Ti2Rh5ZnB2 [P4/mbm] by r2SCAN meta-GGA => energy above the ground-state hull 11 meV per atom, cohesive energy 5.80 eV atom⁻¹, DOS at the Fermi level 0.24 per eV per atom, band-structure Sommerfeld coefficient γ$_{band}$ 5.6 mJ/(mol K²), mass per unit volume 9.28 g/cc
MnGa$_{2}$AlSe$_{6}$ [C2/c] by r2SCAN meta-GGA => energy above the ground-state hull 93 meV per atom, cohesive energy 3.48 eV atom⁻¹, DOS at the Fermi level 0.22 per eV per atom, band-structure Sommerfeld coefficient γ$_{band}$ 5.1 mJ/(mol K²), mass per unit volume 5.11 g/cc
LiUPuSe$_{4}$ [Imma] by r²SCAN+rVV10 => energy above the ground-state hull 58 meV per atom, cohesive energy 4.77 eV atom⁻¹, DOS at the Fermi level 0.14 per eV per atom, band-structure Sommerfeld coefficient γ$_{band}$ 2.38 mJ/(mol K²), mass per unit volume 6.55 g/cc, SOC-corrected formation energy -1.600 eV atom⁻¹
La6RuRhIr2 [R3] by r2SCAN meta-GGA => energy above the ground-state hull 36 meV per atom, cohesive energy 5.55 eV atom⁻¹, DOS at the Fermi level 0.50 per eV per atom, band-structure Sommerfeld coefficient γ$_{band}$ 11.7 mJ/(mol K²), mass per unit volume 8.01 g/cc, SOC-corrected formation energy -0.574 eV atom⁻¹
La$_{6}$CoTe$_{2}$ [P-62m] by r²SCAN+rVV10 => energy above the ground-state hull 37 meV per atom, cohesive energy 4.74 eV atom⁻¹, DOS at the Fermi level 0.77 per eV per atom, band-structure Sommerfeld coefficient γ$_{band}$ 16.38 mJ/(mol K²), mass per unit volume 7.11 g/cc, SOC-corrected formation energy -0.804 eV atom⁻¹
Cu3Au-type NbIr$_{3}$ by r2SCAN meta-GGA => energy above the ground-state hull 9 meV per atom, cohesive energy 7.63 eV atom⁻¹, DOS at the Fermi level 0.31 per eV per atom, band-structure Sommerfeld coefficient γ$_{band}$ 2.96 mJ/(mol K²), mass per unit volume 18.75 g/cc, SOC-corrected formation energy -0.670 eV atom⁻¹; vs experimental value: density 18.8 g/cm³ (L12)
CeCoSi [P4/nmm] by r2SCAN meta-GGA => energy above the ground-state hull 0.0 meV per atom, cohesive energy 5.10 eV atom⁻¹, DOS at the Fermi level 0.89 per eV per atom, band-structure Sommerfeld coefficient γ$_{band}$ 6.27 mJ/(mol K²), mass per unit volume 6.77 g/cc; vs experimental value: Sommerfeld coefficient 23.91 mJ/(mol K²) (in the antiferromagnetic phase, below 6 K, from the heat capacity, on a polycrystal)
Zr$_{4}$Zn$_{3}$ [P6/mmm] by r2SCAN meta-GGA => energy above the ground-state hull 19 meV per atom, cohesive energy 4.14 eV atom⁻¹, DOS at the Fermi level 0.87 per eV per atom, band-structure Sommerfeld coefficient γ$_{band}$ 14.42 mJ/(mol K²), mass per unit volume 7.07 g/cc
Pt$_{4}$Zn [I4/m] by r2SCAN meta-GGA => energy above the ground-state hull 49 meV per atom, cohesive energy 5.10 eV atom⁻¹, DOS at the Fermi level 1.00 per eV per atom, band-structure Sommerfeld coefficient γ$_{band}$ 11.80 mJ/(mol K²), mass per unit volume 18.77 g/cc, SOC-corrected formation energy -0.245 eV atom⁻¹
Sr$_{2}$Rh$_{2}$Zn$_{15}$ [R-3m] by r2SCAN meta-GGA => energy above the ground-state hull 59 meV per atom, cohesive energy 2.18 eV atom⁻¹, DOS at the Fermi level 0.38 per eV per atom, band-structure Sommerfeld coefficient γ$_{band}$ 16.9 mJ/(mol K²), mass per unit volume 7.30 g/cc
LaGeF [Cmcm] by r2SCAN meta-GGA => energy above the ground-state hull 0.0 meV per atom, cohesive energy 5.40 eV atom⁻¹, DOS at the Fermi level 0.20 per eV per atom, band-structure Sommerfeld coefficient γ$_{band}$ 1.38 mJ/(mol K²), mass per unit volume 6.43 g/cc
ScCu$_{5}$ [F-43m] by r2SCAN meta-GGA => energy above the ground-state hull 0.0 meV per atom, cohesive energy 4.08 eV atom⁻¹, DOS at the Fermi level 0.58 per eV per atom, band-structure Sommerfeld coefficient γ$_{band}$ 8.28 mJ/(mol K²), mass per unit volume 7.61 g/cc